N's ionization energy is 1402 kJ/mol. The ionization energy of La is 538 kJ/mol. Tables give the ionization energy of Lr as 479 kJ/mol. The element Sb has an ionization energy of 831 kJ/mol. Tables give the ionization energy of Tc as 687 kJ/mol. The ionization energy of K is 419 kJ/mol. What is the ionization energy of Au? It is 890 kJ/mol. The ionization energy of the Fr atom is 393 kJ/mol. The ionization energy of Ge is 762 kJ/mol. Cl has an ionization energy of 1251 kJ/mol.